{"formula": "rhombohedral CaNb2O12Ti2Zn2", "sg": "R-3", "xc": "hybrid DFT (HSE06)", "theoretical smallest valence-to-conduction band separation at the same k-point [eV]": 5.06, "bandgap calculated with spin–orbit coupling (SOC) [eV]": 5.05, "density [g/cm³]": 4.81, "ΔE vs. competing phases [meV atom⁻¹]": 33}
{"formula": "rhombohedral CrI3", "case": "at a temperature of 600 K", "xc": "r2SCAN+U+rVV10", "lattice heat conductivity [W/(m K)]": 1.2, "monoisotopic lattice thermal conductivity [W/(m K)]": 1.2, "κ_lat (grain size 100 nm) [W/(m K)]": 0.97, "lattice thermal diffusivity [mm²/s]": 0.99, "volumetric heat capacity at constant volume [MJ/(m³ K)]": 1.19, "specific-heat-weighted anharmonic phonon linewidth in percent of frequency": 2.6}
{"formula": "rhombohedral Cu6Si", "sg": "R-3m", "xc": "DFT (r2SCAN)", "Cu–Cu nearest-neighbor distance [Å]": 2.43, "closest Cu–Si contact distance [Å]": 2.43}
{"formula": "rhombohedral H6LuRh", "sg": "R-3m", "case": "constrained to the LaRhH6 lattice", "xc": "PBEsol+DMFT", "largest screened d-shell local moment in the paramagnetic phase [μ_B]": 0.000, "largest instantaneous d-shell magnetic moment [μ_B]": 1.128}
{"formula": "monoclinic Cu2STe2", "sg": "C2/m", "case": "(001) plane strained biaxially by -3%", "xc": "hybrid DFT (HSE06)", "average volume per atom [Å³/atom]": 22.4}
{"formula": "orthorhombic Ge3Ni5Sr", "sg": "Cmcm", "xc": "DFT (r2SCAN)", "strontium electric field gradient (Vzz) [×10²¹ V/m²]": 1.46, "EFG asymmetry (Sr)": 0.06, "magnitude of the Sr quadrupole coupling constant [MHz]": 10.8, "highest ν_NQR(Sr) [MHz]": 1.80}
{"formula": "Zr8Rh", "sg": "I4/mmm", "xc": "DFT (r2SCAN)", "maximum ρλ over the transport axes [×10⁻¹⁶ Ω m²]": 16.7}
{"formula": "orthorhombic Ag6AuZn", "sg": "Amm2", "xc": "DFT (r2SCAN)", "maximum ρλ over the transport axes [×10⁻¹⁶ Ω m²]": 10.9}
{"formula": "Cu3Sb0.25As0.75S4", "sg": "I-42m", "case": "random substitutional alloy", "xc": "hybrid DFT (HSE06)", "bandgap calculated with spin–orbit coupling (SOC) [eV]": 0.64, "theoretical smallest valence-to-conduction band separation at the same k-point [eV]": 0.75, "theoretical bandgap bowing coefficient b [eV]": 0.05}
{"formula": "hexagonal Se2W", "sg": "P-6m2", "case": "at 1 GPa", "xc": "r2SCAN+rVV10", "volumetric strain [%]": -2.405}
{"formula": "KAg2IrCl6", "sg": "R-3", "xc": "r2SCAN+rVV10", "maximum phonon wavenumber [1/cm]": 326, "average phonon frequency ⟨ω⟩ [1/cm]": 154, "Debye temperature from the mean phonon frequency [K]": 296, "largest gap in the phonon spectrum [1/cm]": 78, "vibrational zero-point energy [meV atom⁻¹]": 28.7, "cV(298 K) [J/(g K)]": 0.356}
{"formula": "PbFCl-type ClOPr", "sg": "P4/nmm", "case": "at a temperature of 300 K", "xc": "DFT (r2SCAN)", "phonon frequency at which cumulative κ_lat reaches 50% of the total [1/cm]": 84, "phonon frequency at which cumulative κ_lat reaches 90% of the total [1/cm]": 393}
{"formula": "defect chalcopyrite CdGa2Se4", "xc": "r2SCAN+rVV10", "stiffness coefficient c11 [GPa]": 59.2, "stiffness coefficient c12 [GPa]": 26.6, "stiffness coefficient c13 [GPa]": 35.3, "stiffness coefficient c33 [GPa]": 57.6, "stiffness coefficient c44 [GPa]": 32.6, "stiffness coefficient c66 [GPa]": 27.1}
{"formula": "tetragonal AgBaSe2", "sg": "P4/nmm", "xc": "r2SCAN+rVV10", "average volume per atom [Å³/atom]": 26.2}
{"formula": "PdSnSe3", "sg": "C2/m", "xc": "r2SCAN + SOC", "remark": "The undoped crystal's own electrons and holes change the coefficient by 10 μV/K or more up to 10¹⁹ per cm³ at 900 K, and the second set's often at heavier doping and lower temperature too. Those values hang on the gap, and on giving electrons and holes the same relaxation time. r2SCAN usually makes a gap too narrow", "intrinsic Seebeck coefficient at 600 K [μV K⁻¹]": -368, "intrinsic Seebeck coefficient at 900 K [μV K⁻¹]": -266}
{"formula": "triclinic C26H10F2N4Se2", "sg": "P-1", "xc": "r2SCAN+rVV10", "energy above hull (E_hull) [meV atom⁻¹]": 394, "E_coh per atom [eV per atom]": 5.58, "density [g/cm³]": 1.95}
{"formula": "orthorhombic Ba2GaS5Sb", "sg": "Pnma", "xc": "hybrid DFT (HSE06)", "theoretical energy band gap [eV]": 3.06}
{"formula": "C8H12O2S", "sg": "P21", "xc": "r2SCAN+rVV10 shifted to the HSE06 gap", "long-wavelength limit of the optical refractive index n∞": 1.66, "clamped-ion dielectric permittivity ε(∞)": 2.75, "optical constant n at 589 nm": 1.68, "birefringence Δn at long wavelengths": 0.080, "589 nm birefringence": 0.091, "Abbe number Vd": 47}
{"formula": "orthorhombic AsGeMgSb", "sg": "I212121", "case": "1/1 superlattice", "xc": "DFT-LDA", "theoretical energy band gap [eV]": 0.19}
{"formula": "monoclinic As4Tc(110) surface", "sg": "C2/c", "xc": "DFT (r2SCAN)", "remark": "may be polar", "specific surface energy [J/m2]": 0.96}
{"formula": "tetragonal Al4CaLiZn3", "sg": "P4/mmm", "xc": "DFT (PBEsol)", "net spin moment [μB/atom]": 0.00}
{"formula": "trigonal Br2Fe", "sg": "P-3m1", "xc": "r2SCANh", "remark": "in its own antiferromagnetic order", "net spin moment [μB/atom]": 0.00, "measured": "saturation moment per atom 1.416 μB (in a saturating field, 4.2 K, magnetization above the metamagnetic transition at 3.15 T)"}
{"formula": "hexagonal Co2Cr", "sg": "P63/mmc", "xc": "DFT (r2SCAN)", "average volume per atom [Å³/atom]": 10.4}
{"formula": "monoclinic Ir5RhSi4", "sg": "C2/m", "xc": "r2SCAN+SOC", "remark": "doubtful: it includes the strain energy of another functional's geometry", "energy of mixing ΔE_mix (reference states: Ir3Si2 and Rh3Si2, both in space group P-3m1) [meV atom⁻¹]": -5.797}
{"formula": "CuP2BiSe6", "sg": "R-3", "case": "sheet, 1 layer", "xc": "r2SCAN+D3(BJ)", "cleaving energy [J/m2]": 0.30}
{"formula": "La2MgZn4Ge3", "sg": "P-4m2", "xc": "DFT (r2SCAN)", "unscreened plasma frequency [eV]": 2.91, "r.m.s. Fermi speed [×10⁵ m/s]": 4.98, "ρ0λ product [×10⁻¹⁶ Ω m²]": 31.1, "min. plasma freq. [eV]": 2.56, "plasma frequency along the direction where it is highest [eV]": 3.07, "resistivity–mean free path product along the best axis [×10⁻¹⁶ Ω m²]": 28.9}
{"formula": "monoclinic Al2As3In", "sg": "Cc", "case": "conduction-band electrons", "xc": "r2SCAN + SOC", "S at carrier concentration 1e+18 cm⁻³ and T = 900 K [μV K⁻¹]": -628, "S at carrier concentration 1e+19 cm⁻³ and T = 900 K [μV K⁻¹]": -432, "S at carrier concentration 1e+20 cm⁻³ and T = 900 K [μV K⁻¹]": -250, "S at carrier concentration 1e+21 cm⁻³ and T = 900 K [μV K⁻¹]": -114}
{"formula": "cubic As3Ba3Sr", "sg": "P213", "xc": "r2SCAN+rVV10", "magnetic moment at the As site [μ_B]": 0.04}
{"formula": "monoclinic O15Pb5Ti2Zr3", "sg": "Cm", "xc": "DFT (r2SCAN)", "energy above hull (E_hull) [meV atom⁻¹]": 33, "E_coh per atom [eV per atom]": 5.96, "density [g/cm³]": 7.89, "formation enthalpy with spin-orbit coupling [eV per atom]": -2.569}
{"formula": "monoclinic AgO8S2Se", "sg": "C2/m", "xc": "r2SCAN+rVV10", "modulus of rigidity (G) [GPa]": 15.3, "elastic modulus [GPa]": 39.9, "Poisson's coefficient ν": 0.30, "density [g/cm³]": 3.90, "incompressibility K [GPa]": 25.5, "universal anisotropic index": 4.8}
{"formula": "Li2PtH4", "sg": "I4/mmm", "xc": "DFT (r2SCAN)", "energy above hull (E_hull) [meV atom⁻¹]": 10, "E_coh per atom [eV per atom]": 3.07, "density [g/cm³]": 5.36, "formation enthalpy with spin-orbit coupling [eV per atom]": -0.471}
{"formula": "Rh2Ge", "sg": "Pnma", "xc": "DFT (r2SCAN)", "electrical resistivity along the a axis at 300 K [μΩ cm]": 68, "b-axis resistivity at 300 K [μΩ cm]": 69, "electrical resistivity along the c axis at 300 K [μΩ cm]": 49}